Computed values

When rhombohedral ThPt₆B₂ (thorium platinum boride) (R3̄m, rhombohedral) is calculated with r2SCAN, the crystallographic density D_x is 16.80 g/cm^3, the energy above the lowest-energy combination of other phases is 31 meV atom⁻¹, the E_coh is 6.55 eV atom⁻¹ and the total density of states (TDOS) at E_F is 0.20 per eV per atom.
When trigonal AsBrIr (P3̄m1, trigonal) is calculated with r2SCAN+D4, the average volume per atom is 21.8 Å³/atom.
We ran PBEsol+DMFT at 600 K with a fixed double counting, paramagnetic on orthorhombic KBaCo₄P₄ (potassium barium cobalt phosphide) (Cmmm, orthorhombic) and found that its PM-state E_gap (DMFT) is 0.0 eV, its m*/m_band (DMFT) is 1.4, its Sommerfeld parameter γ per f.u. in dynamical mean-field theory (DMFT) is 32.0 mJ/(mol K²), its maximum instantaneous local moment along a single axis (DMFT) is 1.40 μ_B and its largest long-time local moment (z component, paramagnetic DMFT) is 0.2 μ_B.
We ran HSE06 on tetragonal Ba₂O₄Po (I4/mmm, tetragonal) and found that its calculated electronic band gap is 0.89 eV.
We ran HSE06 on YTeI (Pmmn) and found that its calculated minimum direct band gap is 2.04 eV.
When BaCu2S2 (Pnma) is measured, the volume is 19.67 Å³/atom (diffraction). We ran r2SCAN+rVV10 on trigonal BaCu₂S₂ (barium copper sulfide) (P3̄m1, trigonal) and found that its average volume per atom is 19.8 Å³/atom.
In the lab, ZnSO4 (Pnma) shows a refractive index of 1.669 (zinkosite, at 589 nm). When alpha-zinc(II) sulfate is calculated with r2SCAN, of the electrons alone, at long wavelengths, the refractive index (RI) is 1.692 and the birefringence is 0.014.
In the lab, LiYF4 (scheelite, I41/a) shows a band gap of 10.3 eV (single crystal). When orthorhombic LiYF₄ (lithium yttrium tetrafluoride) (Cmcm, orthorhombic) is calculated with r2SCAN0, the calculated electronic band gap is 11.05 eV.
We ran r2SCAN on BaNdO(BO3) (R32) and found that its hydrostatic charge constant (d_h) is 0.0 pC/N, its max. piezoelectric shear coefficient d_shear is 33.7 pC/N and its maximum thickness-shear electromechanical coupling coefficient k² is 17.6 %.
We ran PBEsol on tetragonal Br₄Cl₂Rb₂Sn (I4/mmm, tetragonal) and found that its max. Γ phonon freq. (computed cell) is 287.7 cm-1 and its E_mix (ref. Rb₂SnBr₆ and Rb₂SnCl₆, both Fm3̄m) is 3.790 meV atom⁻¹.
In experiments on SnAs (Fm-3m) at ambient pressure, the electron–phonon coupling constant is 0.66 (single crystal, by McMillan's formula, inverted McMillan equation from Tc and calorimetric Debye temperature). When rocksalt tin monoarsenide (at p = 3 GPa) is calculated with PBEsol (remark: doubtful), the electron-phonon coupling strength λ is 0.402.
When the (11-20) surface of CdAl2HfO6 (P-3m1) (3.4 Å film) is calculated with HSE06@PBE, the calculated direct band gap is 4.462 eV.
We ran MACE-MPA-0+D3(BJ) (machine-learned potential) on tetragonal ordered Ba₀.₅Sr₀.₅HfO₃ (P4/mmm, tetragonal) and found that its average volume per atom is 14.3 Å³/atom.
When Sc3Ni2As3 (Imm2) is calculated with r2SCAN+rVV10, the average volume per atom is 17.3 Å³/atom.
When orthorhombic GdCr₂B₆ (gadolinium chromium boride) (Immm, orthorhombic) is calculated with r2SCAN, the crystallographic density D_x is 6.56 g/cm^3, the energy above the lowest-energy combination of other phases is 7 meV atom⁻¹, the E_coh is 5.89 eV atom⁻¹ and the total density of states (TDOS) at E_F is 0.33 per eV per atom.
We ran PBEsol on cubic Ir₂N (iridium nitride) (Fm3̄m, cubic) and found that its formation energy is 1.43 eV atom⁻¹.
When the (101̄0) hexagonal Hf-Os compound HfOs₂ surface (P6₃/mmc, hexagonal) (4.5 Å thick) is calculated with PBE, the E_surf is 2.73 J m⁻².
We ran r2SCAN+rVV10 on monoclinic CsMnFeTe₃ (cesium manganese iron telluride) (C2/m, monoclinic) and found that its energy above the lowest-energy combination of other phases is 26 meV atom⁻¹.
When ZrBH (Cmcm) is calculated with PBE, the bulk modulus K is 171 GPa.
We ran r2SCAN on cubic Sr-Ca-Ag-Zn compound SrCaAgZn (F4̄3m, cubic) and found that its average volume per atom is 27.2 Å³/atom.
When hexagonal IrSb (iridium antimonide) (P6₃/mmc, hexagonal) is calculated with r2SCAN+rVV10, the crystallographic density D_x is 13.47 g/cm^3, the E_coh is 5.42 eV atom⁻¹ and the total density of states (TDOS) at E_F is 0.439 per eV per atom.
We ran revTPSS on delta′-Al₃Li (Pm3̄m, cubic) and found that its average volume per atom is 16.0 Å³/atom.
We ran PBE on tetragonal Ru-Co-Ni-Al compound RuCoNiAl₃ (P4mm, tetragonal) and found that its formation energy is -0.62 eV atom⁻¹.
We ran PET-OMat-S (machine-learned potential) on rhombohedral ordered Sc₀.₂₅Ga₀.₂₅Al₀.₅N (R3m, rhombohedral) (remark: without LO-TO splitting) and found that its highest Γ-point phonon frequency is 738 cm-1.
When LuYCl6 (P21/c) is calculated with r2SCAN+rVV10, the calculated electronic band gap is 5.18 eV.
When CuMoO4-III (P-1) is calculated with r2SCAN, the crystallographic density D_x is 5.56 g/cm^3, the energy above the lowest-energy combination of other phases is -7 meV atom⁻¹ and the E_coh is 5.13 eV atom⁻¹.
When SnGeO4 (P21/c) (+3% biaxial strain in the (001) plane) is calculated with PBE (remark: doubtful), the elastic strain energy is 15.69 meV atom⁻¹.
We ran r2SCAN on orthorhombic LiCdVO₄ (lithium cadmium vanadate) (Cmcm, orthorhombic) and found that its static dielectric constant ε_0 is 9.2.
When monoclinic Cs₂TlBiBr₆ (cesium thallium bismuth bromide) (P2₁/c, monoclinic) is calculated with r2SCAN+rVV10, the crystallographic density D_x is 4.84 g/cm^3, the energy above the lowest-energy combination of other phases is 18 meV atom⁻¹ and the E_coh is 2.92 eV atom⁻¹.
When YCu (Pm-3m) is calculated with LDA, the average volume per atom is 19.4 Å³/atom.
Experimentally, ScF3 (Pm-3m) has a density of 2.53 g/cm³ (293 K) and a cohesive energy of 5.86 eV per atom (heats of formation). We ran r2SCAN on cubic ScF₃ (scandium(III) fluoride) (Fd3̄m, cubic) and found that its crystallographic density D_x is 2.11 g/cm^3 and its E_coh is 5.90 eV atom⁻¹.
When α-quartz silicon(IV) oxide ((0001) biaxial strain, ε = -1.5%) is calculated with PBEsol, the elastic strain energy is 1.974 meV atom⁻¹ and the average in-plane stress (σ_xx + σ_yy)/2 (tensile > 0) is -1.242 GPa.